First-principles data

ScMnNi in #74
functional: r2SCAN meta-GGA
rigidity modulus: 65.3 GPa
Young's modulus of elasticity: 164 GPa
Poisson's ratio ν: 0.25
ρ: 5.85 g/cm^3
modulus of hydrostatic compression: 111 GPa
universal anisotropy: 0.33

Zn2GaCr3Te8 in #166, at 300 kelvin
functional: r²SCAN+rVV10
intragrain lattice thermal conductivity along a for a grain size of 100 nm: 2.6 W/m-K
lattice contribution to the thermal conductivity along b within one grain of size 100 nm: 2.6 W/m-K
grain-interior phonon thermal conductivity parallel to c at 100 nm grain size: 2.3 W/m-K

Sn2AsTe in #166
functional: r²SCAN+rVV10
rigidity modulus: 21.7 GPa
Young's modulus of elasticity: 58.1 GPa
Poisson's ratio ν: 0.34
ρ: 6.74 g/cm^3
modulus of hydrostatic compression: 59.3 GPa
universal anisotropy: 1.1

zircon (ZrSiO4), under biaxial strain of +1.5% in the (110) plane
functional: r²SCAN+D3(BJ)
V/N: 11 A^3/atom
experimental value: unstrained ZrSiO4 (I41/amd): volume 10.97 Å³/atom (diffraction)

Rh2TiTe3 in #11
functional: r²SCAN+rVV10
density of states at the Fermi level with spin-orbit coupling: 0.60 per eV per atom

YNiCu in #187
functional: r2SCAN meta-GGA
principal component of the electric field gradient at the copper site: 4.94 ×10²¹ V/m²
EFG asymmetry parameter η at the Cu site: 0.00
abs(CQ) for Cu: 26.3 MHz
highest NQR transition frequency for Cu: 13.1 MHz

VRh2Pt in #123
functional: LAK
remark: doubtful: the average over energy may be far from the value at the Fermi level itself, and can even change the other way
DOS within ~0.2 eV of EF: 0.894 states/eV per atom

LuOsO4 in #2
functional: r2SCAN meta-GGA
Bader partial charge averaged over Lu sites: 2.25 e
Bader partial charge averaged over Os sites: 2.38 e
Bader partial charge averaged over O sites: -1.16 e

spinel ZnFe2O4 in Fd-3m, at 300 K
functional: r²SCAN+U
frequency below which phonons contribute 50% of κL in 100 nm grains: 95 cm^-1
frequency below which phonons contribute 90% of κL in 100 nm grains: 241 cm^-1

Co (0001) (P63/mmc)/CuI (110) (F-43m) interface
functional: r²SCAN+rVV10
remark: this method failed a lab check: work of separation
work of separation W_sep: 1.15 J/m2

thoreaulite (SnTa2O6), nickel substituting for tantalum, under the most favorable growth conditions for the defect
functional: r²SCAN with HSE06 band edges
ΔEf(q = -1) with the Fermi energy at the VBM: 5.28 eV
ΔEf(q = -2) with the Fermi energy at the VBM: 5.36 eV
ΔEf(q = -3) with the Fermi energy at the VBM: 5.78 eV

CdGa4As4S in R3m
functional: r2SCAN meta-GGA
rigidity modulus: 39.7 GPa
Young's modulus of elasticity: 100 GPa
Poisson's ratio ν: 0.26
ρ: 5.17 g/cm^3
modulus of hydrostatic compression: 69.6 GPa
universal anisotropy: 0.55